DFT-r2SCAN gives rhombohedral zinc indium gallium oxide Zn3InGaO6 [R3m, no. 160] a pressure coefficient dω/dp of the highest optical phonon of 5.7 cm-1/GPa, a Grueneisen coefficient of the highest-lying vibrational mode of 1.50, a lowest mode Grüneisen constant from 50 cm-1 upwards of -1.8 and a modulus of volume elasticity of 168 GPa. Experimentally, TaB2 (P6/mmm) has a bulk modulus of 336.3 GPa (AlB2-type hexagonal, powder, equation of state from high-pressure X-ray diffraction). DFT-r2SCAN gives AlB2-type TaB2 [P6/mmm, no. 191] a pressure coefficient dω/dp of the highest optical phonon of 3.7 cm-1/GPa, a Grueneisen coefficient of the highest-lying vibrational mode of 1.43, a lowest mode Grüneisen constant from 50 cm-1 upwards of 1.43 and a modulus of volume elasticity of 315 GPa. DFT-r2SCAN predicts that Co4MnSe8 [F-43m] has a pressure coefficient dω/dp of the highest optical phonon of 4.3 cm-1/GPa, a Grueneisen coefficient of the highest-lying vibrational mode of 1.07, a lowest mode Grüneisen constant from 50 cm-1 upwards of -0.1 and a modulus of volume elasticity of 67 GPa. DFT-r2SCAN gives kravtsovite (PdAg2S) a pressure coefficient dω/dp of the highest optical phonon of 5.6 cm-1/GPa, a Grueneisen coefficient of the highest-lying vibrational mode of 1.30, a lowest mode Grüneisen constant from 50 cm-1 upwards of -0.02 and a modulus of volume elasticity of 78 GPa. r2SCAN+U gives rhombohedral BaNi2(AsO4)2 [R-3, no. 148] a pressure coefficient dω/dp of the highest optical phonon of 5.4 cm-1/GPa, a Grueneisen coefficient of the highest-lying vibrational mode of 0.34, a lowest mode Grüneisen constant from 50 cm-1 upwards of 0.02 and a modulus of volume elasticity of 57 GPa. DFT-r2SCAN gives orthorhombic tantalum niobium oxide TaNbO5 [Pnma, no. 62] a pressure coefficient dω/dp of the highest optical phonon of 9.2 cm-1/GPa, a Grueneisen coefficient of the highest-lying vibrational mode of 0.99, a lowest mode Grüneisen constant from 50 cm-1 upwards of -26.0 and a modulus of volume elasticity of 110 GPa. In the lab, CoS2 (Pa-3) shows a bulk modulus of 118.3 GPa (cattierite, single crystal, linear P-V fit to 3.6 GPa, static compression). DFT-r2SCAN predicts that cattierite (CoS2) has a pressure coefficient dω/dp of the highest optical phonon of 2.1 cm-1/GPa, a Grueneisen coefficient of the highest-lying vibrational mode of 0.57, a lowest mode Grüneisen constant from 50 cm-1 upwards of 0.32 and a modulus of volume elasticity of 117 GPa. DFT-r2SCAN gives hexagonal intermetallic Hf5Sn4 [P6_3/mcm, no. 193] a pressure coefficient dω/dp of the highest optical phonon of 3.1 cm-1/GPa, a Grueneisen coefficient of the highest-lying vibrational mode of 1.60, a lowest mode Grüneisen constant from 50 cm-1 upwards of 1.0 and a modulus of volume elasticity of 119 GPa.